Simulation summary

Formula	Symmetry	System	Functional	Remark	Result	experiment
NaSn2P2	R-3m	-	rev-vdW-DF2	-	net magnetic moment 0.00 μB per atom	-
Li<sub>2</sub>PdPt	Pnma	wavelength: 633, thickness: 10	r2SCAN+rVV10	-	yellowness b* 4; chroma C* 4; share of sunlight that a flat surface absorbs 36 %; transmittance of daylight through a film 10 nm thick 52 %; width of the hyperbolic range of photon energy 1.60 eV; contrast of the reflectance between polarisations at 633 nm 51 points	-
WSeBr<sub>4</sub>	I4	-	HSE06	-	theoretical band gap 2.07 eV	-
Li<sub>2</sub>ZnO<sub>2</sub>	P-4m2	-	r2SCAN+D4	-	formation energy -1.80 eV per atom	-
W<sub>3</sub>Ag	Pm-3m	-	PBEsol	-	lattice constant a 3.969 Å; density 17.51 g/cm³; mean distance to the nearest neighbour 2.806 Å	-
PbSnO<sub>2</sub>	P4mm	two-dimensional crystal, 2 ML	LDA	-	cleavage energy 0.60 J/m²	-
KN<sub>2</sub>	I4/mmm	-	r²SCAN	the magnetic order is undecided	net magnetic moment 0.18 μB per atom	-
B1 SrS	-	uniaxial strain ε = -1% along [001]	PBEsol	-	volume 26.4 Å³ per atom	unstrained SrS (Fm-3m): volume 27.27 Å³/atom (diffraction)
PbCu<sub>2</sub>Te<sub>3</sub>	P2<sub>1</sub>/m	-	r²SCAN	-	share of sunlight that a flat surface absorbs 56 %; plasmonic quality −ε1/ε2 at 633 nm 0.00; reflectance at 633 nm 36 %; transmittance of daylight through a film 10 nm thick 31 %	-
HfOS	P2<sub>1</sub>3	point defect F<sub>O</sub>	a hydrogen-like model (on r2SCAN+rVV10's band mass)	-	donor level below the conduction-band bottom, by HSE06 0.05 eV; defect's deepest level by HSE06, from the nearer band edge 0.05 eV	-
rock-salt LaS	-	-	LDA	-	density of states within about 0.2 eV of the Fermi level 0.532 states/eV per atom; mean Fermi velocity 7.388 10⁵ m/s; shear modulus (Hill average) 44.69 GPa; Young's modulus (Hill average) 116.1 GPa; elastic constant C11 237.6 GPa; elastic constant C12 25.58 GPa	-
SbAsP<sub>2</sub>	Cm	-	r2SCAN+rVV10	-	energy above competing phases 92 meV/atom	-